Simulation summary

compound	space group	system	functional	remark	result	expt.
CaFeSi	P4/nmm, tetragonal	-	r²SCAN	-	Ca-site V_zz 0.19 ×10²¹ V/m²; (V_xx − V_yy)/V_zz at the Ca site 0.24; absolute value of eQV_zz/h at the calcium nucleus 0.186 MHz; highest nuclear quadrupole resonance frequency of calcium 0.040 MHz; Fe-site V_zz 1.31 ×10²¹ V/m²; (V_xx − V_yy)/V_zz at the Fe site 0.72	-
cubic SrO (100) covered by pyrite-type PdSb2 (110)	-	-	r2SCAN+rVV10	-	minimum distance across the interface d_min 2.14 Å; interface dipole 2.42 eV	-
rutile O2Ti	-	H_i migration, charge state +1	RPA+ on r2SCAN's orbitals	The test that the top is a first-order saddle didn't settle; this method missed its lab check	migration energy along the [0 0 1] direction 0.78 eV	-
Al2Au2Sr	I4/mmm, tetragonal	-	r²SCAN	-	cell volume per atom 21 A^3/atom	-
Cd4OS3	Pmn21, orthorhombic	-	r²SCAN	signs depend on the cell's orientation	linear EO (Pockels) coefficient r33 0.82 pm/V; linear EO (Pockels) coefficient r51 -0.55 pm/V; linear EO (Pockels) coefficient r23 -0.49 pm/V; linear EO (Pockels) coefficient r42 -0.49 pm/V; linear EO (Pockels) coefficient r13 -0.47 pm/V	-
NbNi4P4Ti4	I4/m, tetragonal	-	r²SCAN	metallic, and in good metals electrons carry most of the heat	Pugh's ductility index (B/G) 1.83; v_l 7.38 km s⁻¹; speed of sound (transverse waves) 4.15 km s⁻¹; mean sound speed 4.62 km s⁻¹; characteristic Debye temperature Θ 586 K; minimal lattice thermal conductivity (k_min) 1.6 W m-1 K-1	-
Cu3Pd	I4/mmm, tetragonal	-	r²SCAN	-	bare Drude plasma energy 7.28 eV; smallest eigenvalue of the unscreened plasma frequency tensor 7.09 eV; plasmonic FOM (−Re ε/Im ε) at 633 nm 0.65; fraction of incident sunlight absorbed by an opaque specimen 31 %; luminous transmittance of a 10 nm thick film 30 %; width of the hyperbolic frequency range 0.00 eV	-
HfN4Zr2	Cmcm, orthorhombic	-	HSE06	-	calculated E_g (direct) 0.95 eV; bandgap calculated with spin–orbit coupling (SOC) 0.71 eV	-
HgZnSSe	R3m	-0.5% biaxial strain in the (0001) plane	PET-OMAD-S (machine-learned potential)	-	lowest optical-branch frequency at the BZ center (negative for an imaginary mode) 21.07 cm⁻¹	-
TbRh3B2	P6/mmm	-	r²SCAN	metallic, and in good metals electrons carry most of the heat	Pugh's ductility index (B/G) 1.99; v_l 6.04 km s⁻¹; speed of sound (transverse waves) 3.31 km s⁻¹; mean sound speed 3.70 km s⁻¹; characteristic Debye temperature Θ 467 K; minimal lattice thermal conductivity (k_min) 1.3 W m-1 K-1	-
Fm-3m CaSe(100) on Pbam PbZrO3(001)	-	-	r2SCAN+rVV10	-	W_sep 1.44 J m-2; minimum distance across the interface d_min 2.50 Å; interface dipole 0.911 eV	-
Fm-3m Xe(100) on P4/nmm AcOBr(001)	-	-	r2SCAN+rVV10 with HSE06 band edges	-	barrier height for holes going from Xe to AcOBr -0.976 eV; barrier height for electrons going from AcOBr to Xe 0.811 eV	-
BaNiRh2	R-3m	-	r²SCAN	-	bare Drude plasma energy 2.84 eV; smallest eigenvalue of the unscreened plasma frequency tensor 0.43 eV; ħω of the lowest plasmon 6.94 eV; plasmonic FOM (−Re ε/Im ε) at 633 nm 0.50; fraction of incident sunlight absorbed by an opaque specimen 39 %	-
La2RuPt3Ge4	P-4m2	-	r²SCAN	-	La-site V_zz 3.87 ×10²¹ V/m²; (V_xx − V_yy)/V_zz at the La site 0.32; absolute value of eQV_zz/h at the lanthanum nucleus 19.3 MHz; highest nuclear quadrupole resonance frequency of lanthanum 4.08 MHz; (V_xx − V_yy)/V_zz at the Ru site 0.00	-
CaRh2B2N	I4/mmm	-	r²SCAN	-	B-site V_zz -1.25 ×10²¹ V/m²; (V_xx − V_yy)/V_zz at the B site 0.00; absolute value of eQV_zz/h at the boron nucleus 1.23 MHz; highest nuclear quadrupole resonance frequency of boron 0.613 MHz; N-site V_zz 0.09 ×10²¹ V/m²; (V_xx − V_yy)/V_zz at the N site 0.00	-
Al6MoNb	Cmmm, orthorhombic	-	r2SCAN-L	-	heat of formation -0.4 eV per atom	-
AgMg2Pd	P4/mmm, tetragonal	-	r²SCAN	-	RMS Fermi velocity v_F,rms 11.35 10⁵ m/s; plasma frequency ω_p along a 8.00 eV; plasma frequency along the b axis 8.00 eV; Drude plasma frequency for E ∥ c 8.03 eV	-
MnIn2SnCl6	R-3	-	HSE06	-	calculated E_g (direct) 3.37 eV; bandgap calculated with spin–orbit coupling (SOC) 3.21 eV	-
Na2MgNpS4	P2/m	-	r2SCAN shifted to the HSE06 gap	-	calculated absorption onset relative to the band gap 0.18 eV; direct optical absorption onset E_onset at 10 μm⁻¹ 3.63 eV; α_direct at λ = 589 nm 0.00 per μm; ideal PCE at 0.5 μm absorber thickness (direct transitions only) 4.9 %	-
α-O8V2Zn3	-	-	HSE06	-	lattice parameter a 6.102 Å; lattice parameter b 11.55 Å; c-axis length 8.255 Å; volumetric mass density 4.864 g cm⁻³; mean nearest-neighbour distance 1.778 Å; mean bond length at the Zn site for 6-fold coordination 2.114 Å	a = 6.114, b = 11.53, c = 8.301 Å (powder X-ray diffraction, on the paper's own axes), density 5000 kg/m³
Cl8Cs3HgK3	R-3m, rhombohedral	-	r2SCAN+rVV10	-	DOS effective mass m_d* of the conduction band 0.83 mₑ; effective density of states for electrons at T = 300 K 1.9e+19 per cm³; spacing of the two lowest CBs 2.27 eV; effective mass of holes 26 mₑ; hole DOS effective mass 20 mₑ; hole effective density of states (Nv) at 300 K 2.3e+21 per cm³	-
GeHg2Te4	I-4, tetragonal	-	r2SCAN+rVV10	-	heat of formation -0.1 eV per atom	-
Ge/GaAsSb (12.5% Sb) heterojunction on a (110) GaAs substrate	-	-	HSE06 with spin–orbit coupling	-	barrier height for holes going from Ge to GaAs0.875Sb0.125 0.366 eV; calculated E_g(Ge) 0.711 eV; calculated E_g(GaAs0.875Sb0.125) 1.07 eV	-
KNaPa2S5	I4/mcm, tetragonal	-	r²SCAN	-	net magnetic moment μ 0.2 μB per atom	-
Bi2CuPd8	C2/m, monoclinic	-	r²SCAN	-	average QTAIM charge of Pd -0.19 e; average QTAIM charge of Cu 0.23 e; average QTAIM charge of Bi 0.65 e	-
O6P2Sr	P21/c, monoclinic	at a temperature of 300 K	r²SCAN	-	frequency at which the normalised accumulated lattice thermal conductivity for 100 nm crystallites reaches 50% 77 cm⁻¹; frequency at which the normalised accumulated lattice thermal conductivity for 100 nm crystallites reaches 90% 559 cm⁻¹	-
Tl2Ni(SO4)2·6H2O	P21/c, monoclinic	-	r2SCAN+U	-	average phonon frequency of the Tl atoms 41 cm⁻¹; average phonon frequency of the Ni atoms 213 cm⁻¹; average phonon frequency of the H atoms 1709 cm⁻¹; average phonon frequency of the S atoms 662 cm⁻¹; average phonon frequency of the O atoms 452 cm⁻¹	-
CV3Zr3	Fd-3m, cubic	-	r²SCAN	-	energy above the convex hull 88 meV atom⁻¹; energy of cohesion 5.76 eV per atom; volumetric mass density 6.26 g cm⁻³	-
AlN2Zr	P4/mmm, tetragonal	-	r²SCAN	-	shear modulus of elasticity 138 GPa; Young's modulus of elasticity 346 GPa	-
Cl3Cs2FV	Immm, orthorhombic	-	r2SCAN+U+rVV10	-	DOS effective mass m_d* of the conduction band 6.9 mₑ; effective density of states for electrons at T = 300 K 4.6e+20 per cm³; energy of the next same-spin conduction band above the lowest conduction band 0.56 eV; hole DOS effective mass 29 mₑ; hole effective density of states (Nv) at 300 K 3.9e+21 per cm³; energy offset ΔE to the next same-spin valence band 0.03 eV	-
F5NiPdTl	Imma, orthorhombic	-	r2SCAN+U shifted to the HSE06 gap	-	refractive index along the a axis at 589 nm 1.77; b-axis refractive index at 589 nm 1.83; RI at 589 nm (along c) 1.82	-
3C-Ag	-	(111)-plane biaxial strain: -0.75%	r²SCAN	doubtful: the k-mesh, or the interpolation on it, may be too coarse	energy relative to the unstrained structure 1.006 meV atom⁻¹; mean in-plane stress (negative in compression) -1.416 GPa	-